Table 2. Electron affinity of some elements
Element	EA (kJ/mol)
cadmium	unbound
indium	37
tin	107
antimony	101
tellurium	190
iodine	295
xenon	unbound
cesium	46
barium	14
lanthanum	54